Calculated properties

Sn₄CoMn (No. 97) by r2SCAN => volume 19.4 Å3/atom
PdFeSc₂ (No. 123) by MACE-MPA-0 (machine-learned potential) => volume 16.5 Å3/atom
Zn₂BaAs₂ (No. 164), under biaxial strain of -2% in the (0001) plane by r2SCAN => volume 23.4 Å3/atom [measured: unstrained Zn2BaAs2 (Pnma): volume = 23.19 Å³/atom (diffraction)]
RbAg2IrCl8 (P-1) by r2SCAN+rVV10 => volume 24.8 Å3/atom
Fe4Rh5Pd2 (C2/m) by r2SCAN => volume 13.8 Å3/atom
Sc2RuAl (P4/mmm) by SCAN => volume 17.8 Å3/atom
Hf₂NiO₅ (No. 2) by r2SCAN+U => volume 11.0 Å3/atom
CuBaP (No. 198) by r2SCAN+rVV10 => volume 22.7 Å3/atom
MgYCu (P-62m) by r2SCAN => volume 21.3 Å3/atom
ZnCdSn2P2As2 (C2) by r2SCAN => volume 25.4 Å3/atom
Co₂CaB₂ (No. 70) by r2SCAN => volume 11.9 Å3/atom
Ta0.5W0.5Se2 (P63/mmc), random alloy by r2SCAN+rVV10 => volume 21.4 Å3/atom
GaAlAu₄Y₆ (No. 69) by PBEsol => volume 22.4 Å3/atom
Mn₂TaZr (No. 123) by r2SCAN => volume 15.1 Å3/atom
K3NpPu2O9 (Cm) by r2SCAN+U => volume 15.7 Å3/atom
SnMoO4 (I41md) by r2SCAN => volume 11.8 Å3/atom